First-principles data

GePb4C5 (R3m) by GGA-PBEsol -> cell volume per atom 17.1 Å³/atom
rhombohedral MgGeO3 (R-3c) by DFT-LDA -> cell volume per atom 10.5 Å³/atom [experiment: MgGeO3 (C2/c): volume = 10.88 Å³/atom (293 K, diffraction)]
orthorhombic MnFeCo (Pnma) by GGA-PBE -> cell volume per atom 11.6 Å³/atom
tetragonal LiZnInP2 (P-4m2) by r2SCAN meta-GGA -> cell volume per atom 19.6 Å³/atom